alpha-Zr2O(PO4)2 [C2/m] / r2SCAN meta-GGA / 46 component of the elastic stiffness tensor in Voigt notation: 1.5 GPa
D022 VPt3, +1.5% axial strain in the [110] direction / r2SCAN meta-GGA / atomic volume: 14.8 Å³/atom [experimental value: unstrained VPt3 (I4/mmm): volume = 14.36 Å³/atom (diffraction)]
WCoPt2 [I4/mmm], Hf substituting for W, 1 in 9 / r2SCAN meta-GGA (remark: doubtful) / substitution energy: -3.08 eV
CrO3 [Ama2], holes / r²SCAN + spin-orbit coupling / S (600 K, doping 1e+18 cm⁻³): 803 μV K⁻¹ / S (600 K, doping 1e+19 cm⁻³): 605 μV K⁻¹ / S (600 K, doping 1e+20 cm⁻³): 407 μV K⁻¹ / S (600 K, doping 1e+21 cm⁻³): 210 μV K⁻¹